DFT results

compound, symmetry, case, theory, remark, result, lab value
BeLiN, "F-43m, cubic", temperature: 300, "Boltzmann equation in PET-MAD, on a structure that the potential relaxed and DFT didn't", -, "mean lattice thermal conductivity at 300 K by the Boltzmann equation in a learned potential 19.51 W/(m K); lattice thermal conductivity in its best direction at 300 K by the Boltzmann equation in a learned potential 19.51 W/(m K); lattice thermal conductivity in its worst direction at 300 K by the Boltzmann equation in a learned potential 19.51 W/(m K); ratio of the best direction's lattice thermal conductivity to the worst's at 300 K by the Boltzmann equation in a learned potential 1.00; mean lattice thermal conductivity with one isotope of each element at 300 K by the Boltzmann equation in a learned potential 19.73 W/(m K); mean width of the phonons, as a share of their frequency, at 300 K by the Boltzmann equation in a learned potential 3.55 %", -
AlMoO3, P63/mmc, temperature: 300, "Boltzmann equation in PET-OMat, on a structure that the potential relaxed and DFT didn't", without scattering by spins, mean lattice thermal conductivity at 300 K by the Boltzmann equation in a learned potential 55.28 W/(m K); lattice thermal conductivity in its best direction at 300 K by the Boltzmann equation in a learned potential 63.66 W/(m K); lattice thermal conductivity in its worst direction at 300 K by the Boltzmann equation in a learned potential 38.52 W/(m K); ratio of the best direction's lattice thermal conductivity to the worst's at 300 K by the Boltzmann equation in a learned potential 1.65; mean lattice thermal conductivity with one isotope of each element at 300 K by the Boltzmann equation in a learned potential 59.23 W/(m K); lattice thermal conductivity along a at 300 K by the Boltzmann equation in a learned potential 63.66 W/(m K), -
Al4Ge3Os8Si6, "C2/c, monoclinic", temperature: 300, "Boltzmann equation in PET-MAD, on a structure that the potential relaxed and DFT didn't", -, "mean lattice thermal conductivity at 300 K by the Boltzmann equation in a learned potential 2.22 W/(m K); lattice thermal conductivity in its best direction at 300 K by the Boltzmann equation in a learned potential 2.48 W/(m K); lattice thermal conductivity in its worst direction at 300 K by the Boltzmann equation in a learned potential 1.99 W/(m K); ratio of the best direction's lattice thermal conductivity to the worst's at 300 K by the Boltzmann equation in a learned potential 1.25; mean lattice thermal conductivity with one isotope of each element at 300 K by the Boltzmann equation in a learned potential 2.23 W/(m K); mean width of the phonons, as a share of their frequency, at 300 K by the Boltzmann equation in a learned potential 2.27 %", -
Cu3V2O8 (copper(II) orthovanadate), "P-1, triclinic", temperature: 300, "Boltzmann equation in PET-OMAD, on a structure that the potential relaxed and DFT didn't", -, "mean lattice thermal conductivity at 300 K by the Boltzmann equation in a learned potential 2.61 W/(m K); lattice thermal conductivity in its best direction at 300 K by the Boltzmann equation in a learned potential 3.55 W/(m K); lattice thermal conductivity in its worst direction at 300 K by the Boltzmann equation in a learned potential 1.75 W/(m K); ratio of the best direction's lattice thermal conductivity to the worst's at 300 K by the Boltzmann equation in a learned potential 2.03; mean lattice thermal conductivity with one isotope of each element at 300 K by the Boltzmann equation in a learned potential 2.61 W/(m K); mean width of the phonons, as a share of their frequency, at 300 K by the Boltzmann equation in a learned potential 6.10 %", -
BiVO4, Pbcn, temperature: 300, "Boltzmann equation in PET-MAD, on a structure that the potential relaxed and DFT didn't", -, "mean lattice thermal conductivity at 300 K by the Boltzmann equation in a learned potential 1.45 W/(m K); lattice thermal conductivity in its best direction at 300 K by the Boltzmann equation in a learned potential 1.76 W/(m K); lattice thermal conductivity in its worst direction at 300 K by the Boltzmann equation in a learned potential 0.93 W/(m K); ratio of the best direction's lattice thermal conductivity to the worst's at 300 K by the Boltzmann equation in a learned potential 1.88; mean lattice thermal conductivity with one isotope of each element at 300 K by the Boltzmann equation in a learned potential 1.45 W/(m K); mean width of the phonons, as a share of their frequency, at 300 K by the Boltzmann equation in a learned potential 5.63 %", "BiVO4 (C2/c): thermal conductivity = 1.74 W/(m K) (polycrystal, 96% dense, 295 K, laser flash diffusivity with DSC heat capacity)"
BeCuO2, "P-4m2, tetragonal", temperature: 300, "Boltzmann equation in PET-OMat, on a structure that the potential relaxed and DFT didn't", -, "mean lattice thermal conductivity at 300 K by the Boltzmann equation in a learned potential 30.58 W/(m K); lattice thermal conductivity in its best direction at 300 K by the Boltzmann equation in a learned potential 36.58 W/(m K); lattice thermal conductivity in its worst direction at 300 K by the Boltzmann equation in a learned potential 18.58 W/(m K); ratio of the best direction's lattice thermal conductivity to the worst's at 300 K by the Boltzmann equation in a learned potential 1.97; mean lattice thermal conductivity with one isotope of each element at 300 K by the Boltzmann equation in a learned potential 31.36 W/(m K); mean width of the phonons, as a share of their frequency, at 300 K by the Boltzmann equation in a learned potential 0.80 %", -
LaLuO3 (lanthanum lutetium oxide), "R-3, rhombohedral", temperature: 300, "Boltzmann equation in PET-MAD, on a structure that the potential relaxed and DFT didn't", -, "mean lattice thermal conductivity at 300 K by the Boltzmann equation in a learned potential 6.04 W/(m K); lattice thermal conductivity in its best direction at 300 K by the Boltzmann equation in a learned potential 6.41 W/(m K); lattice thermal conductivity in its worst direction at 300 K by the Boltzmann equation in a learned potential 5.31 W/(m K); ratio of the best direction's lattice thermal conductivity to the worst's at 300 K by the Boltzmann equation in a learned potential 1.21; mean lattice thermal conductivity with one isotope of each element at 300 K by the Boltzmann equation in a learned potential 6.04 W/(m K); mean width of the phonons, as a share of their frequency, at 300 K by the Boltzmann equation in a learned potential 2.70 %", -
YScO3, Pnma, temperature: 300, "Boltzmann equation in PET-MAD, on a structure that the potential relaxed and DFT didn't", -, "mean lattice thermal conductivity at 300 K by the Boltzmann equation in a learned potential 4.52 W/(m K); lattice thermal conductivity in its best direction at 300 K by the Boltzmann equation in a learned potential 5.02 W/(m K); lattice thermal conductivity in its worst direction at 300 K by the Boltzmann equation in a learned potential 3.74 W/(m K); ratio of the best direction's lattice thermal conductivity to the worst's at 300 K by the Boltzmann equation in a learned potential 1.34; mean lattice thermal conductivity with one isotope of each element at 300 K by the Boltzmann equation in a learned potential 4.52 W/(m K); mean width of the phonons, as a share of their frequency, at 300 K by the Boltzmann equation in a learned potential 2.74 %", "YScO3 (cubic sesquioxide, Ia-3): thermal conductivity = 4.1 W/(m K) (single crystal, undoped)"
Au2CdS4Sn, "C2/m, monoclinic", temperature: 300, "Boltzmann equation in PET-MAD, on a structure that the potential relaxed and DFT didn't", -, "mean lattice thermal conductivity at 300 K by the Boltzmann equation in a learned potential 2.95 W/(m K); mean lattice thermal conductivity with one isotope of each element at 300 K by the Boltzmann equation in a learned potential 2.97 W/(m K); mean width of the phonons, as a share of their frequency, at 300 K by the Boltzmann equation in a learned potential 3.55 %; share of the lattice thermal conductivity that is tunnelling between modes at 300 K by the Boltzmann equation in a learned potential 4.61 %; share of the heat-carrying phonons' scattering that is by four-phonon collisions at 300 K by the Boltzmann equation in a learned potential 18.5 %; free path beyond which half of the heat is carried at 300 K by the Boltzmann equation in a learned potential 45.3 nm", -